First-principles data

Formula, Space group, Theory, Result, measured
cubic InP, F-43m, HSE06 hybrid DFT, calculated minimum vertical gap between the valence and conduction bands 1.37 eV; mass per unit volume 4.71 g/cm^3; formation energy with respect to competing phases -260 meV per atom, "band gap 1.29 eV (zinc-blende), density 4.79 g/cm³ (theoretical density)"
Ba2Lu2S5, Amm2, HSE06 hybrid DFT, calculated minimum vertical gap between the valence and conduction bands 1.68 eV, -
cubic Hf3Ni4Sb4, P-43m, HSE06 hybrid DFT, calculated minimum vertical gap between the valence and conduction bands 1.29 eV, -
monoclinic V3O7, Cm, HSE06 hybrid DFT, calculated minimum vertical gap between the valence and conduction bands 1.53 eV, -
rhombohedral La2CI2, R-3m, HSE06 hybrid DFT, calculated minimum vertical gap between the valence and conduction bands 0.97 eV, -
monoclinic ZrBrCl, C2/m, HSE06 hybrid DFT, calculated minimum vertical gap between the valence and conduction bands 1.10 eV, -
tetragonal CsLaF4, P4/mmm, HSE06 hybrid DFT, calculated minimum vertical gap between the valence and conduction bands 8.15 eV, -
CsCaAs, P4/nmm, HSE06 hybrid DFT, calculated minimum vertical gap between the valence and conduction bands 2.41 eV, -
orthorhombic PdP2O6, Pmna, HSE06 hybrid DFT, calculated minimum vertical gap between the valence and conduction bands 4.05 eV, -
rhombohedral Li3AsSe3, R3m, HSEsol, calculated minimum vertical gap between the valence and conduction bands 2.72 eV; mass per unit volume 3.75 g/cm^3; formation energy with respect to competing phases 43 meV per atom, -
orthorhombic K2RhO2, Immm, HSE06 hybrid DFT, calculated minimum vertical gap between the valence and conduction bands 2.08 eV; mass per unit volume 4.26 g/cm^3, -
cubic Th3Pd3Sb4, I-43d, HSE06 hybrid DFT, calculated minimum vertical gap between the valence and conduction bands 1.39 eV, -
perovskite LaTaON2, Imma, GGA-PBE, calculated minimum vertical gap between the valence and conduction bands 0.69 eV, "LaTaON2 (alloy, Imma): band gap 2.0 eV (optical measurement)"
monoclinic CaCdB2O5, Pc, HSE06 hybrid DFT, calculated minimum vertical gap between the valence and conduction bands 4.94 eV, -
rhombohedral NaSH, R3m, HSE06+D3, calculated minimum vertical gap between the valence and conduction bands 4.63 eV; mass per unit volume 1.96 g/cm^3; formation energy with respect to competing phases -84 meV per atom, NaSH (R-3m): density 1.79 g/cm³ (298 K)
orthorhombic Na2LiCu3Se3, Imm2, HSE06 hybrid DFT, calculated minimum vertical gap between the valence and conduction bands 1.15 eV; mass per unit volume 4.83 g/cm^3, -